Computed values

| crystal | space group | case | functional | remark | result | experiment |
|---|---|---|---|---|---|---|
| Pt2CuAl | I-4m2 | - | AM05 | - | density of states within about 0.2 eV of the Fermi energy 0.373 states/eV per atom | - |
| RaPd$_2$Cd$_2$ | I4/mmm, No. 139 | - | DFT-r2SCAN | - | calculated band-gap energy 0.00 eV | - |
| NaCl-type barium sulphide | - | 4 GPa | PBE0 | - | calculated band-gap energy 3.72 eV | BaS (Fm-3m) at ambient pressure: optical gap = 3.88 eV (at an unstated temperature) |
| ordered Hf$_{0.5}$Ti$_{0.25}$Zr$_{0.25}$N | I$\bar{4}$m2, No. 119 | - | DFT-PBE | - | average volume per atom 11.4 Å³/atom | - |
| Li4CaAs2 | R-3m | - | r²SCAN+rVV10 | - | theoretical density 2.91 g/cm³; cohesive energy E$_c$ 3.11 eV per atom | - |
| lithium carbodiimide (Li$_2$CN$_2$) | I4/mmm, No. 139 | +3% (001) biaxial strain | DFT-HSE06 | - | calculated band-gap energy 4.83 eV | - |
| potassium bismuth disulfide (KBiS$_2$) | C2/c, No. 15 | - | DFT-HSE06 | - | calculated band-gap energy 2.08 eV | KBiS2 (R-3m): band gap = 1.55 eV (powder, diffuse reflectance) |
| KAuTe | P63/mmc | - | DFT-r2SCAN | - | average volume per atom 31.4 Å³/atom | volume = 30.36 Å³/atom (diffraction) |
| Li$_3$In$_4$Ge$_4$ | P$\bar{4}$3m, No. 215 | - | DFT-r2SCAN | - | net spin moment 0.00 μ_B/atom | - |
| NaBiS2 | R-3m | - | DFT-r2SCAN | without LO-TO splitting | highest-frequency Γ mode without LO–TO splitting 257 cm⁻¹ | - |
| ordered Ta$_{1.5}$Nb$_{0.5}$C | P3m1, No. 156 | - | DFT-PBEsol | without LO-TO splitting | highest-frequency Γ mode without LO–TO splitting 661 cm⁻¹ | - |
| PrMnCo$_4$ | F$\bar{4}$3m, No. 216 | - | DFT-r2SCAN | 4f moments left out | maximum local moment m$_{max}$ 4.03 μB; magnetisation μ$_{0M}$ 1.34 T; unsigned degree of spin polarisation at E$_F$ 76 %; FM stabilisation energy against the most favourable competing order 78 meV per magnetic atom | - |
| Fe$_5$Co$_3$Pt$_2$ | P4/mmm, No. 123 | - | MACE-MPA-0 (machine-learned potential) | - | modulus of rigidity (Hill average) 83.67 GPa; Young's modulus (Voigt–Reuss–Hill average) 220.4 GPa; elastic tensor component C$_{11}$ 299.4 GPa; elastic tensor component C$_{12}$ 116.6 GPa; elastic tensor component C$_{13}$ 179.9 GPa; elastic tensor component C$_{33}$ 256.0 GPa | - |
| Li$_3$MnFe$_3$O$_8$ | R$\bar{3}$m, No. 166 | - | r²SCAN+U | - | maximum local moment m$_{max}$ 3.99 μB; magnetisation μ$_{0M}$ 0.00 T; FM stabilisation energy against the most favourable competing order -23 meV per magnetic atom | - |
| TaRhCoAl | P4mm, No. 99 | - | DFT-r2SCAN | - | average volume per atom 13.5 Å³/atom | - |
| ZnCl2 | P3121 | anion: Cl | r²SCAN+rVV10 | - | reaction energy for hydrolysis to HCl 0.22 eV per H₂O | - |
| BAlN$_2$ | P$\bar{4}$m2, No. 115 | - | DFT-PBEsol | - | average volume per atom 8.1 Å³/atom | - |
| ordered Rb$_{0.5}$Li$_{0.5}$I | I$\bar{4}$2d, No. 122 | - | r²SCAN+rVV10 | - | theoretical density 3.75 g/cm³; signed distance to the hull of all other phases (positive above) 40 meV/atom; cohesive energy E$_c$ 2.85 eV per atom | - |
| Cu$_3$Hg(OH)$_6$Cl$_2$ | R$\bar{3}$m, No. 166 | - | DFT-r2SCAN | - | theoretical density 4.54 g/cm³; signed distance to the hull of all other phases (positive above) 35 meV/atom; cohesive energy E$_c$ 3.42 eV per atom | - |
| TiPtSi | Pnma, No. 62 | keeping the ZrPtSi lattice | PET-MAD-S 1.6 (machine-learned potential) | - | modulus of rigidity (Hill average) 58.66 GPa; Young's modulus (Voigt–Reuss–Hill average) 153.2 GPa | - |
| Li$_2$TaSbO$_6$ | R$\bar{3}$, No. 148 | - | DFT-PBE | - | mean electronic dielectric constant ε$_∞$ 4.652; zero-frequency electronic refractive index (directional average) 2.157; birefringence Δn (n$_e$ − n$_o$) 0.083 | - |
| Th$_3$PdAl$_5$ | P$\bar{6}$2m, No. 189 | - | DFT-r2SCAN | - | net spin moment 0.00 μ_B/atom | - |
| Tl$_4$GeO$_4$ | P$\bar{4}$2$_1$c, No. 114 | - | DFT-r2SCAN | - | net spin moment 0.00 μ_B/atom | - |
| ZnOs$_2$O$_6$ | P4$_2$/mnm, No. 136 | - | DFT-r2SCAN | - | theoretical density 9.23 g/cm³; cohesive energy E$_c$ 5.10 eV per atom | - |
| Sc2Mg3Cd3 | P-4m2 | - | DFT-r2SCAN | - | net spin moment 0.00 μ_B/atom | - |
| yttrium orthoscandate (YScO$_3$) | R32, No. 155 | F replacing O (site 1 of 2), 1-in-18 replacement | DFT-PBEsol | - | substitution energy 1.40 eV | - |
| Be$_3$CO$_2$N$_2$ | P$\bar{4}$m2, No. 115 | - | DFT-PBE | - | ΔH$_f$ -1.45 eV per atom | - |
| Sc8Rh7 | Pm-3m | - | DFT-PBE | - | theoretical density 6.69 g/cm³; signed distance to the hull of all other phases (positive above) 37 meV/atom; cohesive energy E$_c$ 5.78 eV per atom; density of states at the Fermi level 0.63 per eV per atom | - |
| Sr$_2$PI | R$\bar{3}$m, No. 166 | - | DD-RSH-CAM with spin-orbit coupling | - | calculated band-gap energy 2.76 eV | - |
| PbMnO3 | Pnnm | - | DFT-r2SCAN | - | net spin moment 0.00 μ_B/atom | - |
| bcc barium metal | - | 1.5 GPa | PET-OMat-S (machine-learned potential) | - | average volume per atom 55.3 Å³/atom | Ba (Im-3m) at ambient pressure: volume = 63.44 Å³/atom (300 K, diffraction) |
| Na$_2$H$_2$S$_3$O$_{10}$F$_2$ | P1, No. 1 | - | r²SCAN+rVV10 | - | ΔH$_f$ -1.66 eV per atom | - |